Q: What does PET-OMAD-S (machine-learned potential) give for HfVRe (space group Imma)?
A: The V/N is 16 Å^3/atom.

Q: What does DFT (PBEsol) give for MgRh4Ir4 (space group I4/mmm)?
A: The V/N is 14 Å^3/atom.

Task: estimate the DFT (r2SCAN) result for ScInN2 (space group P4/mmm) (under biaxial strain of -3% in the (001) plane).
Answer: V/N 12 Å^3/atom

Task: estimate the r2SCAN+rVV10 result for KTeSe (space group I-42d).
Answer: V/N 35 Å^3/atom

Q: What does r2SCAN+rVV10 give for CsCu2InTe3 (space group Ama2)?
A: The V/N is 31 Å^3/atom.

Task: estimate the r2SCAN+rVV10 result for anti-Ruddlesden–Popper Ba4As2O (space group I4/mmm).
Answer: V/N 32 Å^3/atom

Task: estimate the DFT (PBEsol) result for CdZnS2 (space group P-4m2).
Answer: V/N 22 Å^3/atom

Task: estimate the PET-MAD-S 1.6 (machine-learned potential) result for halite (NaCl) (at 4 GPa).
Answer: V/N 20 Å^3/atom
Experimentally, NaCl (Fm-3m) at ambient pressure has a volume of 22.42 Å³/atom (295 K, diffraction).

Task: estimate the CHGNet 0.3.0 (machine-learned potential) result for antifluorite Rb2Se (space group Fm-3m).
Answer: V/N 44 Å^3/atom
When Rb2Se (Fm-3m) is measured, the volume is 42.97 Å³/atom (diffraction).

Q: What does r2SCANh give for Li2TcCl6 (space group P-31m)?
A: The V/N is 20 Å^3/atom.

Task: estimate the DFT (r2SCAN) result for B2 MgLa (-1% axial strain in the [001] direction).
Answer: V/N 31 Å^3/atom
Experiment gives unstrained MgLa (Pm-3m) a volume of 31.05 Å³/atom (diffraction).

Q: What does DFT (PBE) give for LiUCu2P2 (space group P-3m1)?
A: The V/N is 15 Å^3/atom.

Q: What does DFT (r2SCAN) give for BaS2O7 (space group P-1)?
A: The V/N is 18 Å^3/atom.

Q: What does r2SCAN+rVV10 give for K2BrCl5 (space group C2/m)?
A: The V/N is 29 Å^3/atom.

Q: What does DFT (r2SCAN) give for TaBe3 (space group R-3m)?
A: The V/N is 10 Å^3/atom.

Task: estimate the hybrid DFT (HSE06) result for Sc3AlO6 (space group Pna21).
Answer: V/N 11 Å^3/atom

Q: What does DFT (r2SCAN) give for scheelite LiLuF4?
A: The V/N is 11 Å^3/atom.

Task: estimate the PET-OMAD-S (machine-learned potential) result for TaMoN2 (space group P-6m2).
Answer: V/N 10 Å^3/atom

Q: What does DFT (r2SCAN) give for TiRhGa (space group P63/mmc)?
A: The V/N is 14 Å^3/atom.

Q: What does r2SCAN+rVV10 give for Tl3CdSbO5 (space group C2/m)?
A: The V/N is 19 Å^3/atom.

Task: estimate the DFT (r2SCAN) result for Ti (space group P6/mmm).
Answer: V/N 17 Å^3/atom
Measurements on Ti (P63/mmc) find a volume of 17.64 Å³/atom (diffraction).

Task: estimate the DFT (LDA) result for 3C-SiC (+3% axial strain in the [111] direction).
Answer: V/N 10 Å^3/atom
In experiments on unstrained SiC (F-43m), the volume is 10.35 Å³/atom (diffraction).

Q: What does r2SCAN+rVV10 give for Na4Hf3Se14 (space group C2/c)?
A: The V/N is 27 Å^3/atom.

Q: What does vdW-DF-cx give for NaCl-type LiH?
A: The V/N is 8 Å^3/atom.
Measurements on it find a volume of 8.16 Å³/atom (diffraction).